First-principles data

TaNbW2Co8 (No. 156) by HISS+SOC => electronic density of states near the Fermi level (within about 0.4 eV) 0.628 states/eV per atom
CsAgCl3 (No. 139), potassium at the cesium position, 1 out of 6 by r²SCAN+SOC => electronic density of states near the Fermi level (within about 0.4 eV) 0.221 states/eV per atom
Sr2Pd4In3Ga (P-4m2), Y substituting for Sr, 1 in 8 by DFT-PBEsol => electronic density of states near the Fermi level (within about 0.4 eV) 0.505 states/eV per atom
SrPdFeAs2 (No. 22), uniaxial ε_[001] = +2.4%, ε_⊥ = 0 by DFT-r2SCAN => electronic density of states near the Fermi level (within about 0.4 eV) 0.514 states/eV per atom, largest atomic spin magnetic moment 2.931 μ_B, strain energy E_s 2.123 meV/atom, σ_uniaxial (tensile > 0) 1.497 GPa
La4Pt2Cu5Ag (No. 42) by rev-vdW-DF2 => electronic density of states near the Fermi level (within about 0.4 eV) 0.644 states/eV per atom
Mg2NbO3 (Immm), on the lattice of Mg2VO3 by LAK => electronic density of states near the Fermi level (within about 0.4 eV) 0.328 states/eV per atom
Ca2Cu4ZnSi3 (No. 115), neutral silicon vacancy (4-fold site), 30 atoms per supercell by DFT-PBEsol => electronic density of states near the Fermi level (within about 0.4 eV) 0.431 states/eV per atom
La3Pt2Zn4 (C2/m), neutral La interstitial, 27-atom cell by DFT-r2SCAN => electronic density of states near the Fermi level (within about 0.4 eV) 0.694 states/eV per atom
Nb2WGe6 (C222) by WC => electronic density of states near the Fermi level (within about 0.4 eV) 0.357 states/eV per atom
MgV2O4 (No. 141) by PBEsol+U => electronic density of states near the Fermi level (within about 0.4 eV) 0.413 states/eV per atom, largest atomic spin magnetic moment 1.815 μ_B; vs measured: ordered moment 0.7 μB (for V, neutron diffraction)
IrAg2Zn5 (No. 12), neutral zinc-on-silver antisite defect, 32 atoms per supercell by DFT-PBEsol => electronic density of states near the Fermi level (within about 0.4 eV) 0.286 states/eV per atom
NbNi3 (No. 166) by LAK => electronic density of states near the Fermi level (within about 0.4 eV) 0.733 states/eV per atom